[r2SCAN+rVV10] spinel cadmium manganite: maximal altermagnetic spin-splitting energy = 0.36 eV, average AM spin splitting = 0.068 eV
[PET-MAD-S 1.6 (machine-learned potential)] w-boron nitride: K0 = 364 GPa [experiment: bulk modulus = 390 GPa (wurtzite, angle-dispersive XRD)]
[r2SCAN+rVV10] Zn2PI [I-42d]: volume = 25.2 Å³/atom
[DFT (r2SCAN)] RbClO3 [R3m]: total magnetic moment per atom = 0.00 Bohr magnetons per atom
[DFT (PBEsol)] Nb3TaLi4O12 [R3]: ΔEf = -2.68 eV atom⁻¹
[hybrid DFT (HSE06)] KP3O8 [P-3]: calculated minimum direct energy gap = 7.44 eV
[r2SCAN+rVV10] demicheleite-(I) (bismuth sulfoiodide): interchain Eb = 311 meV/Å
[PET-OMAD-S (machine-learned potential)] paraelectric LiNbO3 [R-3c], -3% biaxial strain in the (11-20) plane: E(ε) − E(0) = 18.88 meV per atom, half-trace of the in-plane stress tensor (compression negative) = -9.947 GPa
[GFN1-xTB (tight binding)] B2NP [P3m1] (remark: without LO-TO splitting): maximum zone-center phonon frequency (no LO-TO splitting) = 967 cm-1
[DFT (r2SCAN)] GaZn5Nb2 [I4/mmm]: ρ(300 K) for 8 nm × 8 nm wire from r2SCAN = 25.4 μΩ cm
[DFT (PBEsol)] ordered AlAs0.5Sb0.5 [P-4m2], under biaxial strain of +0.75% in the (001) plane: K0 = 60 GPa
[DFT (r2SCAN)] WMn2FeCo4 [P4/mmm]: largest site-resolved magnetic moment = 3.46 μ_B, saturation magnetization = 1.88 T, absolute value of the spin polarization at EF = 77 %, min(E_non-FM) − EFM = 65 meV per magnetic atom
[r2SCAN+rVV10] GaScS3 [P-3m1]: total magnetic moment per atom = 0.00 Bohr magnetons per atom
[DFT (PBE)] 3C-silver: volume = 17.9 Å³/atom [experiment: volume = 17.06 Å³/atom (diffraction)]
[DFT (LDA)] α-GeSe [Pnma], sheet, 3 layers: cleaving energy = 0.46 J m⁻²
[DFT (PBEsol)] alpha-gallium(III) oxide [R-3c], (0001) biaxial strain, ε∥ = +2%, ε⊥ = 0: lowest q = 0 optical phonon frequency ν_opt (minus sign if imaginary) = 139.8 cm-1
[DFT (PBE)] Sm2CaS2F4 [I4/mmm]: density = 5.44 g cm⁻³, energy relative to the most stable decomposition products = -2 meV per atom
[DFT (r2SCAN)] chromium nitride [P6_3/mmc]: modulus of elasticity in shear = 199 GPa, Young's modulus E = 478 GPa [experiment: CrN (B1-NaCl, Fm-3m): Young's modulus = 400 GPa]
[DFT (r2SCAN)] orthorhombic SZO [Pnma]: static dielectric constant ε0 = 35.7 [experiment: static permittivity = 30 (perovskite, ceramic)]
[PBE+D3(BJ)] TaSSe [P2_1/m], isolated sheet, 3 layers thick: cleaving energy = 0.56 J m⁻²
[r2SCAN+rVV10] Mn2BaP2 [I4/mmm]: density = 4.91 g cm⁻³, energy relative to the most stable decomposition products = -209 meV per atom, cohesive energy Ec = 4.31 eV atom⁻¹
[DFT (r2SCAN)] NiHfGe [Pnma]: volume = 15.1 Å³/atom
[HSE06@PBE] Al2GaN3 [I-4m2]: calculated band gap = 4.53 eV [experiment: Al2GaN3 (alloy, P63mc): band gap = 4.87 eV (film, optical transmittance and reflectance)]
[r2SCAN+rVV10] Cu3Te2 [P4mm]: total magnetic moment per atom = 0.00 Bohr magnetons per atom